tetragonal EuCsI2Cl in #127 by r2SCAN+rVV10 → largest on-site spin moment (sphere-integrated) 6.84 Bohr magnetons, average spin splitting within 1 eV below the valence band maximum 0.000 eV, mean spin-splitting energy over the first 1 eV of the unoccupied bands 0.002 eV, min E(other magnetic orders) − min E(altermagnetic orders) 0.1 meV per magnetic atom
TiCr6Mn2 in C2/m by r2SCAN → largest on-site spin moment (sphere-integrated) 3.07 Bohr magnetons
Li5UO5 in C2/m by r2SCAN+U → largest on-site spin moment (sphere-integrated) 0.87 Bohr magnetons
tetragonal FeAs2O4 in #135 by r2SCAN+U → largest on-site spin moment (sphere-integrated) 3.44 Bohr magnetons, min E(other magnetic orders) − min E(altermagnetic orders) -27 meV per magnetic atom
tetragonal intermetallic VCoPd6 in #123 by r2SCAN → largest on-site spin moment (sphere-integrated) 2.31 Bohr magnetons
tetragonal cerium manganese germanide CeMnGe in #129 by r2SCAN → largest on-site spin moment (sphere-integrated) 3.80 Bohr magnetons [measured: ordered moment = 2.3 μB (for Mn, 295 K, neutron powder diffraction)]
cubic NiSe2 by r2SCAN → largest on-site spin moment (sphere-integrated) 1.22 Bohr magnetons, min E(other magnetic orders) − min E(altermagnetic orders) -1.9 meV per magnetic atom
rhombohedral silver technetium iodide Ag2TcI6 in #148 by r2SCAN+rVV10 → largest on-site spin moment (sphere-integrated) 2.24 Bohr magnetons
VRh3Zn2 in P4/mmm by r2SCAN → largest on-site spin moment (sphere-integrated) 0.65 Bohr magnetons
BiNiUO6 in P-3 by r2SCAN+U → largest on-site spin moment (sphere-integrated) 1.66 Bohr magnetons
CuNiMnO4 in Imma by r2SCAN+U → largest on-site spin moment (sphere-integrated) 2.66 Bohr magnetons
orthorhombic rubidium magnesium plutonium selenide RbMgPuSe3 in #63 by r2SCAN+rVV10 → largest on-site spin moment (sphere-integrated) 4.82 Bohr magnetons, min E(other magnetic orders) − min E(altermagnetic orders) -3.1 meV per magnetic atom
Pt2NiGe in P4/mmm by r2SCAN → largest on-site spin moment (sphere-integrated) 0.58 Bohr magnetons
orthorhombic RuCs2Cl2F4 in #69 by r2SCAN → largest on-site spin moment (sphere-integrated) 1.15 Bohr magnetons
TiMnB3 in Cmcm by r2SCAN → largest on-site spin moment (sphere-integrated) 2.36 Bohr magnetons
VAu6Zn in P4/mmm by r2SCAN → largest on-site spin moment (sphere-integrated) 2.69 Bohr magnetons
tetragonal intermetallic TiFeRuGa in #119 by r2SCAN → largest on-site spin moment (sphere-integrated) 1.91 Bohr magnetons
tetragonal lanthanum cobalt phosphide LaCoP2 in #129 by r2SCAN → largest on-site spin moment (sphere-integrated) 0.49 Bohr magnetons
monoclinic potassium iron gold iodide KFeAuI5 in #15 by r2SCAN+U+rVV10 → largest on-site spin moment (sphere-integrated) 3.79 Bohr magnetons
triclinic intermetallic V5Mo2Cr2 in #2 by r2SCAN → largest on-site spin moment (sphere-integrated) 1.52 Bohr magnetons
monoclinic potassium plutonium tin sulfide K2PuSnS4 in #10 by r2SCAN+rVV10 → largest on-site spin moment (sphere-integrated) 4.28 Bohr magnetons
monoclinic CH6MnN10 in #14 by r2SCAN+rVV10 → largest on-site spin moment (sphere-integrated) 4.03 Bohr magnetons, min E(other magnetic orders) − min E(altermagnetic orders) -48 meV per magnetic atom
Mn2Pd2Au in C2/m by r2SCAN → largest on-site spin moment (sphere-integrated) 4.13 Bohr magnetons
monoclinic rubidium sodium plutonium oxide Rb2NaPuO4 in #10 by r2SCAN+U → largest on-site spin moment (sphere-integrated) 2.72 Bohr magnetons
orthorhombic lanthanum plutonium sulfide LaPuS3 in #62 by r2SCAN → largest on-site spin moment (sphere-integrated) 4.73 Bohr magnetons
triclinic CuYb2Ge4O12 in #2 by r2SCAN+U → largest on-site spin moment (sphere-integrated) 0.95 Bohr magnetons
TiVMoMn in P4mm by r2SCAN → largest on-site spin moment (sphere-integrated) 3.12 Bohr magnetons
monoclinic intermetallic ZrTi2Cu2Zn2 in #12 by r2SCAN → largest on-site spin moment (sphere-integrated) 0.68 Bohr magnetons
rhombohedral sodium yttrium neptunium telluride Na4Y3NpTe8 in #166 by r2SCAN+rVV10 → largest on-site spin moment (sphere-integrated) 3.83 Bohr magnetons
monoclinic magnesium iron bromide MgFe2Br8 in #12 by r2SCAN+U+rVV10 → largest on-site spin moment (sphere-integrated) 3.85 Bohr magnetons
tetragonal intermetallic Zr2VGa2 in #127 by r2SCAN → largest on-site spin moment (sphere-integrated) 2.28 Bohr magnetons, min E(other magnetic orders) − min E(altermagnetic orders) -133 meV per magnetic atom